Simulation summary

In1 O1 [No. 139] was studied in PBEsol, where its lowest ω_opt(Γ) (< 0 if imaginary) equals 131.2 1/cm, its average linear CTE at 300 K equals 6.921 10⁻⁶/K, its linear thermal expansivity normal to the c-axis at 300 K equals 8.984 10⁻⁶/K, its linear thermal expansivity along c at 300 K equals 2.795 10⁻⁶/K, its overall Grueneisen parameter (T = 300 K) equals 0.993 and its CP(T = 300 K) equals 42.28 J/(mol K).
Mo1 Ta1 [No. 227] was studied in PBEsol, where its lowest ω_opt(Γ) (< 0 if imaginary) equals 179.9 1/cm, its average linear CTE at 300 K equals 5.647 10⁻⁶/K, its overall Grueneisen parameter (T = 300 K) equals 1.702, its CP(T = 300 K) equals 48.48 J/(mol K) and its 298.15 K entropy equals 64.80 J/(mol K).
As measured, GaN (P63mc) has a linear thermal expansion coefficient of 5.59 10⁻⁶/K (hexagonal, used for in-plane mismatch), a linear thermal expansion coefficient of 5.59 10⁻⁶/K (hexagonal, in the basal plane), a linear thermal expansion coefficient of 3.17 10⁻⁶/K (along c, 300 K) and a heat capacity of 35.3 J/(mol K) (wurtzite, 300 K). Within PET-OMAD-S (machine-learned potential), wurtzite GaN is found to have a lowest ω_opt(Γ) (< 0 if imaginary) of 132.6 1/cm, an average linear CTE at 300 K of 4.415 10⁻⁶/K, a linear thermal expansivity normal to the c-axis at 300 K of 3.828 10⁻⁶/K, a linear thermal expansivity along c at 300 K of 5.590 10⁻⁶/K, an overall Grueneisen parameter (T = 300 K) of 0.918 and a CP(T = 300 K) of 35.98 J/(mol K).
KLiS [P4/nmm] was studied in PET-OMAD-S (machine-learned potential), where its lowest ω_opt(Γ) (< 0 if imaginary) equals 108.8 1/cm, its average linear CTE at 300 K equals 30.07 10⁻⁶/K, its linear thermal expansivity normal to the c-axis at 300 K equals 28.98 10⁻⁶/K, its linear thermal expansivity along c at 300 K equals 32.24 10⁻⁶/K, its overall Grueneisen parameter (T = 300 K) equals 1.462 and its CP(T = 300 K) equals 70.62 J/(mol K).
As measured, BaSi2 (Pnma) has a linear thermal expansion coefficient of 8.4 10⁻⁶/K (300 to 1373 K) and a linear thermal expansion coefficient of 8.2 10⁻⁶/K (293 to 923 K). trigonal BaSi2 was studied in PET-OMAD-S (machine-learned potential), where its lowest ω_opt(Γ) (< 0 if imaginary) equals 140.1 1/cm, its average linear CTE at 300 K equals 10.41 10⁻⁶/K, its linear thermal expansivity normal to the c-axis at 300 K equals 11.69 10⁻⁶/K, its linear thermal expansivity along c at 300 K equals 7.867 10⁻⁶/K, its overall Grueneisen parameter (T = 300 K) equals 1.025 and its CP(T = 300 K) equals 69.00 J/(mol K).
Within PET-OMAD-S (machine-learned potential), Al2 As1 Sb1 [No. 25] is found to have a lowest ω_opt(Γ) (< 0 if imaginary) of 49.53 1/cm, an average linear CTE at 300 K of 4.118 10⁻⁶/K, an overall Grueneisen parameter (T = 300 K) of 0.490, a CP(T = 300 K) of 90.20 J/(mol K) and a 298.15 K entropy of 125.68 J/(mol K).
Within PET-OMAD-S (machine-learned potential), IrSbAs [P21/c] is found to have a lowest ω_opt(Γ) (< 0 if imaginary) of 79.50 1/cm, an average linear CTE at 300 K of 6.662 10⁻⁶/K, an overall Grueneisen parameter (T = 300 K) of 1.393, a CP(T = 300 K) of 70.98 J/(mol K) and a 298.15 K entropy of 96.60 J/(mol K).
TiNb [Fd-3m] was studied in PET-OMAD-S (machine-learned potential), where its lowest ω_opt(Γ) (< 0 if imaginary) equals 112.2 1/cm, its average linear CTE at 300 K equals 12.66 10⁻⁶/K, its overall Grueneisen parameter (T = 300 K) equals 1.946, its CP(T = 300 K) equals 49.10 J/(mol K) and its 298.15 K entropy equals 78.26 J/(mol K).
In the lab, SnS (Pnma) at ambient pressure shows a heat capacity of 49.25 J/(mol K) (298 K) and a standard entropy of 77 J/(mol K) (298 K, marked uncertain). In the lab, SnS (α, Pnma) at ambient pressure shows a linear thermal expansion coefficient of 14.1 10⁻⁶/K (300 K, average over axes). alpha-SnS [No. 62] (pressurized to 3 GPa) was studied in PET-OMAD-S (machine-learned potential), where its lowest ω_opt(Γ) (< 0 if imaginary) equals 33.43 1/cm, its average linear CTE at 300 K equals 9.170 10⁻⁶/K, its overall Grueneisen parameter (T = 300 K) equals 0.881, its CP(T = 300 K) equals 47.72 J/(mol K) and its 298.15 K entropy equals 75.30 J/(mol K).
defect chalcopyrite CdAl2S4 was studied in PBEsol, where its lowest ω_opt(Γ) (< 0 if imaginary) equals 86.80 1/cm, its average linear CTE at 300 K equals 6.981 10⁻⁶/K, its overall Grueneisen parameter (T = 300 K) equals 0.529, its CP(T = 300 K) equals 151.41 J/(mol K) and its 298.15 K entropy equals 190.47 J/(mol K).
In the lab, NbN (cubic, Fm-3m) at ambient pressure shows a linear thermal expansion coefficient of 10.1 10⁻⁶/K (293 to 1273 K). In the lab, NbN (fcc, Fm-3m) at ambient pressure shows a linear thermal expansion coefficient of 10.1 10⁻⁶/K. In the lab, NbN (phase not stated) at ambient pressure shows a heat capacity of 38.99 J/(mol K) (298.15 K). anti-NiAs-type NbN (pressurized to 10 GPa) was studied in r2SCAN, where its lowest ω_opt(Γ) (< 0 if imaginary) equals 185.1 1/cm, its average linear CTE at 300 K equals 4.060 10⁻⁶/K, its linear thermal expansivity normal to the c-axis at 300 K equals 5.185 10⁻⁶/K, its linear thermal expansivity along c at 300 K equals 1.810 10⁻⁶/K, its overall Grueneisen parameter (T = 300 K) equals 1.583 and its CP(T = 300 K) equals 36.32 J/(mol K).
half-Heusler ZrPdSn was studied in PET-OMAD-S (machine-learned potential), where its lowest ω_opt(Γ) (< 0 if imaginary) equals 172.5 1/cm, its average linear CTE at 300 K equals 9.150 10⁻⁶/K, its overall Grueneisen parameter (T = 300 K) equals 1.785, its CP(T = 300 K) equals 72.51 J/(mol K) and its 298.15 K entropy equals 105.93 J/(mol K).
Within PET-OMAD-S (machine-learned potential), In1 Ir2 Sc1 [No. 225] is found to have a lowest ω_opt(Γ) (< 0 if imaginary) of 140.2 1/cm, an average linear CTE at 300 K of 8.576 10⁻⁶/K, an overall Grueneisen parameter (T = 300 K) of 1.993, a CP(T = 300 K) of 95.64 J/(mol K) and a 298.15 K entropy of 135.60 J/(mol K).
Within PET-OMAD-S (machine-learned potential), La4As3Sb [Cmmm] is found to have a lowest ω_opt(Γ) (< 0 if imaginary) of 39.18 1/cm, an average linear CTE at 300 K of 11.28 10⁻⁶/K, an overall Grueneisen parameter (T = 300 K) of 1.559, a CP(T = 300 K) of 198.64 J/(mol K) and a 298.15 K entropy of 360.00 J/(mol K).
In the lab, Ga2Se3 (cubic zinc blende with disordered cation vacancies, F-43m) shows a heat capacity of 120.6 J/(mol K) (powder, 298 K, Tian-Calvet and relaxation calorimetry). In the lab, Ga2Se3 (cubic, F-43m) shows a standard entropy of 179 J/(mol K). In the lab, Ga2Se3 (phase not stated) shows a linear thermal expansion coefficient of 8.99 10⁻⁶/K (300 K). orthorhombic Ga2Se3 [No. 44] was studied in r2SCAN, where its lowest ω_opt(Γ) (< 0 if imaginary) equals 49.18 1/cm, its average linear CTE at 300 K equals 9.523 10⁻⁶/K, its overall Grueneisen parameter (T = 300 K) equals 0.608, its CP(T = 300 K) equals 118.15 J/(mol K) and its 298.15 K entropy equals 181.05 J/(mol K).
Within PBEsol, Cd1 Ga1 S1 Sb1 [No. 160] is found to have a lowest ω_opt(Γ) (< 0 if imaginary) of 45.13 1/cm, an average linear CTE at 300 K of 7.026 10⁻⁶/K, a linear thermal expansivity normal to the c-axis at 300 K of 7.381 10⁻⁶/K, a linear thermal expansivity along c at 300 K of 6.317 10⁻⁶/K, an overall Grueneisen parameter (T = 300 K) of 0.793 and a CP(T = 300 K) of 94.48 J/(mol K).
Within PBEsol, N1 W1 [No. 62] is found to have a lowest ω_opt(Γ) (< 0 if imaginary) of 33.68 1/cm, an average linear CTE at 300 K of 5.294 10⁻⁶/K, an overall Grueneisen parameter (T = 300 K) of 1.915, a CP(T = 300 K) of 39.50 J/(mol K) and a 298.15 K entropy of 41.80 J/(mol K).
Mg3 N1 Tl1 [No. 221] was studied in PET-OMAD-S (machine-learned potential), where its lowest ω_opt(Γ) (< 0 if imaginary) equals 120.3 1/cm, its average linear CTE at 300 K equals 14.70 10⁻⁶/K, its overall Grueneisen parameter (T = 300 K) equals 1.438, its CP(T = 300 K) equals 113.65 J/(mol K) and its 298.15 K entropy equals 145.70 J/(mol K).
Within PET-OMAD-S (machine-learned potential), Al2 Cu1 Nb1 [No. 123] is found to have a lowest ω_opt(Γ) (< 0 if imaginary) of 128.8 1/cm, an average linear CTE at 300 K of 13.45 10⁻⁶/K, a linear thermal expansivity normal to the c-axis at 300 K of 11.64 10⁻⁶/K, a linear thermal expansivity along c at 300 K of 17.06 10⁻⁶/K, an overall Grueneisen parameter (T = 300 K) of 2.082 and a CP(T = 300 K) of 92.44 J/(mol K).
Within PBEsol, Ag1 V3 [No. 65] is found to have a lowest ω_opt(Γ) (< 0 if imaginary) of 37.10 1/cm, an average linear CTE at 300 K of 9.758 10⁻⁶/K, an overall Grueneisen parameter (T = 300 K) of 1.789, a CP(T = 300 K) of 97.16 J/(mol K) and a 298.15 K entropy of 125.44 J/(mol K).
Within PBEsol, C2 Si1 Ta1 [No. 160] is found to have a lowest ω_opt(Γ) (< 0 if imaginary) of 137.2 1/cm, an average linear CTE at 300 K of 2.647 10⁻⁶/K, a linear thermal expansivity normal to the c-axis at 300 K of 3.020 10⁻⁶/K, a linear thermal expansivity along c at 300 K of 1.900 10⁻⁶/K, an overall Grueneisen parameter (T = 300 K) of 0.709 and a CP(T = 300 K) of 68.88 J/(mol K).
Mo2 Ta1 Zr1 [No. 225] was studied in PET-OMAD-S (machine-learned potential), where its lowest ω_opt(Γ) (< 0 if imaginary) equals 139.5 1/cm, its average linear CTE at 300 K equals 7.858 10⁻⁶/K, its overall Grueneisen parameter (T = 300 K) equals 1.752, its CP(T = 300 K) equals 96.68 J/(mol K) and its 298.15 K entropy equals 143.32 J/(mol K).
Cr2 Nb1 W1 [No. 225] was studied in r2SCAN, where its lowest ω_opt(Γ) (< 0 if imaginary) equals 202.8 1/cm, its average linear CTE at 300 K equals 5.540 10⁻⁶/K, its overall Grueneisen parameter (T = 300 K) equals 1.595, its CP(T = 300 K) equals 92.84 J/(mol K) and its 298.15 K entropy equals 106.16 J/(mol K).
Within r2SCAN, Al1 B1 Ga2 Sb4 [No. 111] is found to have a lowest ω_opt(Γ) (< 0 if imaginary) of 70.88 1/cm, an average linear CTE at 300 K of 5.867 10⁻⁶/K, an overall Grueneisen parameter (T = 300 K) of 0.764, a CP(T = 300 K) of 181.44 J/(mol K) and a 298.15 K entropy of 261.04 J/(mol K).